Computed values

When the (001) surface of Ta2NiSi2 in C2/m (8.0 Å film) is calculated with PBEsol+DMFT, the electronic heat capacity coefficient γ is 6.060 mJ/(mol K²).
We ran PBEsol+DMFT on trigonal CoIr₂Sc₃(101̄0) in P3̄m1 (7.7 Å slab) and found that its electronic heat capacity coefficient γ is 14.730 mJ/(mol K²).
When orthorhombic NbTa₂N₃ in Ima2 is calculated with PBEsol+DMFT, the electronic heat capacity coefficient γ is 1.344 mJ/(mol K²).
When tetragonal InTi₂ in I4/mmm is calculated with PBEsol+DMFT, the electronic heat capacity coefficient γ is 7.611 mJ/(mol K²).
When monoclinic Ir₃Ru₂NiSc₆ in C2/m is calculated with PBEsol+DMFT, the electronic heat capacity coefficient γ is 8.41 mJ/(mol K²).
We ran PBEsol+DMFT on rhombohedral TiScN₂ in R3̄m and found that its electronic heat capacity coefficient γ is 3.332 mJ/(mol K²).
When tetragonal RuTa is calculated with PBEsol+DMFT, the electronic heat capacity coefficient γ is 4.990 mJ/(mol K²).
We ran PBEsol+DMFT on triclinic CrZr₂HfC₄ in P1̄ (ordered C2/m structure) and found that its electronic heat capacity coefficient γ is 44.624 mJ/(mol K²).
We ran PBEsol+DMFT on Pd9Ni2Te in P4/mmm and found that its electronic heat capacity coefficient γ is 43.28 mJ/(mol K²).
We ran PBEsol+DMFT on trigonal Ti₂CO in P3̄m1 and found that its electronic heat capacity coefficient γ is 5.904 mJ/(mol K²).
We ran PBEsol+DMFT on tetragonal NiPdPt₂Co₂ in P4mm (biaxial ε_∥ = -0.75%, (001) plane) and found that its electronic heat capacity coefficient γ is 104.16 mJ/(mol K²).
When monoclinic MoSbBi in C2/m is calculated with PBEsol+DMFT, the electronic heat capacity coefficient γ is 4.038 mJ/(mol K²).
When orthorhombic Ga₄IrCo₃ in Pmmm is calculated with PBEsol+DMFT, the electronic heat capacity coefficient γ is 19.960 mJ/(mol K²).
We ran PBEsol+DMFT on AlB2-type NbB₂ and found that its electronic heat capacity coefficient γ is 2.709 mJ/(mol K²). Experimentally, it has a Sommerfeld coefficient of 2.22 mJ/(mol K²) (roughly, below 10 K, by relaxation calorimetry, on a polycrystal).
We ran PBEsol+DMFT on rhombohedral V₂HfC₂ in R3̄m and found that its electronic heat capacity coefficient γ is 6.155 mJ/(mol K²).
When rhombohedral AlV₂N(112̄0) in R3̄m (5.7 Å slab) is calculated with PBEsol+DMFT, the electronic heat capacity coefficient γ is 10.652 mJ/(mol K²).